Simulation summary

AcGa₂H (P3m1) was studied in r²SCAN, where its energy of formation equals -0.7 eV per atom.

Cs₃VTe₂S₂ (Fmm2) was studied in r2SCAN+rVV10 (remark: without LO-TO splitting), where its top optical phonon equals 499 cm⁻¹.

Within PET-OMat-S (machine-learned potential), NbRuGa₂ (I4̄m2) (using the NbRuAl₂ cell parameters) is found to have a lowest optical phonon at the zone centre (negative if imaginary) of 108.1 cm⁻¹.

Within r2SCAN+rVV10, CsLa₂Ni₂Se₂ (R3̄m) is found to have a computed band gap of 0.0 eV.

TiTaVAl5 (P4/mmm) was studied in GGA-PBEsol, where its energy of formation equals -0.3 eV per atom.

AlSeCl (Pnma) was studied in r2SCAN+rVV10, where its energy of formation equals -1.4 eV per atom.

Within r²SCAN, ScMgB (P-3m1) is found to have a resistivity at 300 K of 19 μΩ cm.

aluminium tantalate (C2/m) was studied in r²SCAN, where its density equals 6.41 g/cm³, its energy above competing phases equals 7 meV/atom and its cohesive energy equals 7.02 eV/atom. Experimentally, AlTaO4 (alumotantite, Pbcn) has a density of 7.47 g/cm³.

Within evGW0 from r2SCAN, kieserite (MgSO₄·H₂O) is found to have a least direct gap by evGW0 of 10.09 eV.

Within SevenNet-l3i5 (machine-learned potential), molybdenum phosphide (P6̄m2) is found to have a volume of 15 Å³ per atom. Experimentally, MoP (P-6m2) has a volume of 14.35 Å³/atom (diffraction).

Within DD-r2SCANH with spin-orbit coupling, Sr₃MoO₆ (R3̄) is found to have an excess of the least direct gap over the band gap by DD-r2SCANH of 0.16 eV.

Within r2SCAN, of the electrons alone, at long wavelengths, defect chalcopyrite HgIn₂Te₄ is found to have a birefringence of 0.027 and a refractive index of 3.117.